{"formula": "lutetium tellurate (Lu2TeO6)", "sg": "P4_2/mnm", "xc": "PBEsol, harmonic, at constant volume", "constant-volume heat capacity at 298 K (PBEsol, harmonic approximation) [J/(mol K)]": 173.7}
{"formula": "CuY", "sg": "Pm-3m", "xc": "GGA-PBEsol", "average linear thermal expansion coefficient at 300 K [ppm/K]": 12.04, "heat-capacity-weighted average of the mode Grüneisen parameters at 300 K": 1.411, "heat capacity at constant pressure (300 K) [J/(mol K)]": 50.22, "298.15 K entropy [J/(mol K)]": 85.70}
{"formula": "galena (lead(II) sulfide) (PbS)", "sg": "Fm-3m", "observed": "linear thermal expansion coefficient = 20 10⁻⁶/K (298 K), heat capacity = 49.5 J/(mol K) (298 K), standard entropy = 91.2 J/(mol K) (298.15 K, evaluated compilation)", "xc": "DFT-LDA", "average linear thermal expansion coefficient at 300 K [ppm/K]": 17.61, "heat capacity at constant pressure (300 K) [J/(mol K)]": 49.88, "298.15 K entropy [J/(mol K)]": 87.70}
{"formula": "A15 trivanadium silicide (V3Si)", "observed": "linear thermal expansion coefficient = 7.92 10⁻⁶/K (cubic), heat capacity = 91.4 J/(mol K) (298.15 K), standard entropy = 101.46 J/(mol K) (298 K)", "xc": "PET-OMAD-S (machine-learned potential)", "lowest optical phonon frequency at Γ (imaginary shown as negative) [1/cm]": 188.6, "average linear thermal expansion coefficient at 300 K [ppm/K]": 8.463, "heat-capacity-weighted average of the mode Grüneisen parameters at 300 K": 1.629, "heat capacity at constant pressure (300 K) [J/(mol K)]": 89.68, "298.15 K entropy [J/(mol K)]": 93.88}